Formula	Space group	Case	Method	Remark	Result	experiment
Au3SnP7	P21/m	-	r2SCAN	-	elastic stiffness constant C46 -13.3 GPa	-
BaAl2Se2Te2	Cccm, No. 66	under uniaxial strain of +2% in the [100] direction	PBEsol	-	energy relative to the unstrained structure 2.426 meV atom⁻¹; tension-positive uniaxial stress 1.247 GPa	-
monolayer WSi2N4 on W(100)	-	-	r²SCAN+rVV10 with HSE06 band edges	this method failed a lab check: a barrier's change between two contacts, against spectra	n-type Schottky barrier 0.30 eV; p-type Schottky barrier 2.394 eV	-
vacancy-ordered double perovskite Cs2TeBr6	Fm-3m	-	PBE0	-	calculated VBM–CBM gap 3.45 eV	optical gap 2.2 eV (optical)
V3Mn8Ga	P3m1, No. 156	-	r2SCAN	-	bulk modulus K 74 GPa	-
RbTlCuAuI4	C2, No. 5	under uniaxial strain of +1% in the [100] direction	rev-vdW-DF2	-	average volume per atom 39.1 Å³/atom	-
LaPdSb	P63/mmc, No. 194	-	r²SCAN+rVV10	-	dNN(Pd–Sb) 2.66 Å; dNN(La–Pd) 3.30 Å; dNN(La–Sb) 3.32 Å	-
ordered In0.2Al0.8Sb	Imm2, No. 44	-	r²SCAN with spin–orbit coupling	-	undoped electrical conductivity over relaxation time along the a axis at 600 K 0.00011 ×10¹⁸ per Ω m s; undoped electrical conductivity over relaxation time along the a axis at 900 K 0.010 ×10¹⁸ per Ω m s; b-axis electrical conductivity per relaxation time σ/τ of the undoped material at 600 K 6.5e-05 ×10¹⁸ per Ω m s; b-axis electrical conductivity per relaxation time σ/τ of the undoped material at 900 K 0.0060 ×10¹⁸ per Ω m s; intrinsic σ/τ along c at 600 K 8.6e-05 ×10¹⁸ per Ω m s; intrinsic σ/τ along c at 900 K 0.0078 ×10¹⁸ per Ω m s	-
CaAs	P-62m, No. 189	vacancy on the arsenic sublattice (VAs), Wyckoff site 4h, x = 1/3, y = 2/3, z = 0.22, optimal growth conditions for forming this defect	r²SCAN+rVV10 with HSE06 band edges	-	defect formation energy at the valence band maximum (q = +1) 0.30 eV; defect formation energy at the valence band maximum (q = 0) 0.62 eV; defect formation energy at the valence band maximum (q = -1) 1.05 eV	-
VW8	I4/mmm, No. 139	-	r2SCAN	-	unscreened free-carrier plasma energy ħω_p 6.85 eV; ħω of the lowest plasmon 10.44 eV; plasmonic FOM (−Re ε/Im ε) at 633 nm 0.01; total solar absorptance of an opaque surface 38 %; VLT (10 nm film) 19 %; spectral width of the indefinite-permittivity range 0.00 eV	-
RhPS	Pca21, No. 29	-	r2SCAN	-	electric field gradient Vzz at Rh -2.65 ×10²¹ V/m²; EFG asymmetry parameter η at the Rh site 0.58; electric field gradient Vzz at P 9.46 ×10²¹ V/m²; EFG asymmetry parameter η at the P site 0.02; electric field gradient Vzz at S 8.55 ×10²¹ V/m²; EFG asymmetry parameter η at the S site 0.03	-
CdSnZn2Te4	C2/m, No. 12	under biaxial strain of +3% in the (010) plane, other dimensions fixed	PBEsol	-	density of states N(E) averaged over approximately EF ± 0.2 eV 0.180 states/eV per atom; mean biaxial stress (tension positive) 3.384 GPa	-